Calculated properties

Ni4CoGeO8 [F-43m]
functional: r²SCAN+U
V/N: 9.9 Å³/atom

Mn5Si [Cmmm], (001) surface, outermost layer 3 Mn, subsurface Mn2Si
functional: DFT-r2SCAN
electron work function: 4.52 eV

In(NO3)3·5H2O [C2/c]
functional: r²SCAN+rVV10
average QTAIM atomic volume of In: 11.2 Å3
average QTAIM atomic volume of N: 5.7 Å3
average QTAIM atomic volume of H: 1.6 Å3
average QTAIM atomic volume of O: 15.4 Å3

MoNiIr2 [Pmmn]
functional: DFT-r2SCAN
shear modulus μ: 137 GPa
modulus of elasticity: 360 GPa
Poisson ratio (ν): 0.31
calculated density: 16.5 g/cc
incompressibility K: 323 GPa
universal elastic anisotropy index: 0.15

Cd2AlIn3Se8 [R-3m]
functional: MACE-MPA-0+D3(BJ) (machine-learned potential)
modulus of rigidity (Hill average): 15.88 GPa
Hill Young's modulus EH: 43.61 GPa
stiffness matrix element C11: 88.43 GPa
stiffness matrix element C12: 48.24 GPa
stiffness matrix element C13: 38.21 GPa
stiffness matrix element C33: 90.45 GPa

Gd3FeO6 [Cmc2_1]
functional: r²SCAN+U
2p orbital population per O atom (occupied states): 4.9
VBM-referenced center of mass of the occupied O 2p partial DOS: -1.89 eV

beta-KSiH3 [Pnma]
functional: DFT-r2SCAN
V/N: 16.0 Å³/atom
observed: volume 16.26 Å³/atom (diffraction)

Sr3RhGe3 [Cmcm]
functional: DFT-r2SCAN
average QTAIM atomic volume of Sr: 20.3 Å3
average QTAIM atomic volume of Rh: 28.1 Å3
average QTAIM atomic volume of Ge: 29.0 Å3

Hg4OF6 [P63mc]
functional: r²SCAN shifted to the HSE06 gap
ordinary index no at 589 nm (E ⊥ c): 2.06
index of refraction for c-polarized light (589 nm): 2.05

EuZn [Pm-3m]
functional: DFT-r2SCAN
interband imaginary permittivity ε″ at 3 eV: 11
interband imaginary permittivity ε″ at 5 eV: 5.3

La2Si2O7 [P1], at 300 K
functional: DFT-r2SCAN
lattice contribution to the thermal conductivity: 2.1 W m⁻¹ K⁻¹
κL (isotopically pure): 2.1 W m⁻¹ K⁻¹
κL at 100 nm grain size: 1.6 W m⁻¹ K⁻¹
thermal diffusivity of the lattice: 0.96 mm²/s
volumetric heat capacity at constant volume: 2.18 MJ/(m³ K)
specific-heat-weighted anharmonic phonon linewidth in percent of frequency: 2.0

Ca2Ga2Se2S3 [P-3m1]
functional: HSE06+D3
net spin moment: 0.00 μB per atom

KAgCdS2 [P2/c]
functional: DFT-PBEsol
lowest q = 0 optical phonon frequency ν_opt (minus sign if imaginary): 23.79 cm⁻¹
average ε∞: 5.020
static refractive index n(0) averaged over directions: 2.240

C2H5IN6PbS [P2_1/c]
functional: DFT-HSE06
calculated band gap: 3.87 eV

Ba8Rh3Pt [R-3m]
functional: r²SCAN+rVV10
perceptual lightness L*: 71
a*: -2
yellowness (b*): 2
C* value in CIELAB color space: 3

PbTeO3 [P41]
functional: r²SCAN+rVV10
formation energy: -1.28 eV atom⁻¹

neodymium oxyselenide (0001) with a niobium phosphide (001) overlayer
functional: r²SCAN+rVV10
shortest film–substrate distance: 2.07 Å

monoclinic Ga2O3, S-for-O substitution complexed with a Si-for-Ga substitution
functional: DFT-HSE06
remark: S_O–Si_Ga(+7) may not be converged; the host may rearrange around S_O–Si_Ga(+7); shallow levels aren't counted
highest stable charge state: 7 e

Rb2TlIrO4 [I-4m2]
functional: DFT-HSE06
maximum absolute local magnetic moment on Ir (atomic-sphere integration): 0.70 μ_B
maximum absolute local magnetic moment on O (atomic-sphere integration): 0.22 μ_B

SrIrZnSn2 [P4/nmm]
functional: DFT-r2SCAN
g(EF): 0.42 per eV per atom

Zn4B2S6O25 [P-3]
functional: DFT-r2SCAN
square root of the c-axis mean-square displacement (MSD) of Zn at 298 K: 0.085 Å
rms thermal displacement of Zn atoms normal to the c axis at 298 K: 0.095 Å
square root of the c-axis mean-square displacement (MSD) of B at 298 K: 0.078 Å
rms thermal displacement of B atoms normal to the c axis at 298 K: 0.078 Å
square root of the c-axis mean-square displacement (MSD) of S at 298 K: 0.088 Å
rms thermal displacement of S atoms normal to the c axis at 298 K: 0.071 Å

CsPbSbBr6 [P312]
functional: r²SCAN+rVV10
closest Sb–Br contact distance: 2.82 Å
closest Pb–Br contact distance: 3.02 Å
closest Cs–Br contact distance: 3.55 Å

In4Sn3O12 [P1], neutral In vacancy, 1a position, fractional coordinates 0.09, 0.55, 0.25, indium-rich environment
functional: DFT-r2SCAN
E_form: 7.88 eV

Lu2MoO6 [I-42m]
functional: DFT-r2SCAN
remark: signs depend on the cell's orientation
bare electronic contribution to r63: -0.44 pm/V
bare electronic contribution to r41: -0.45 pm/V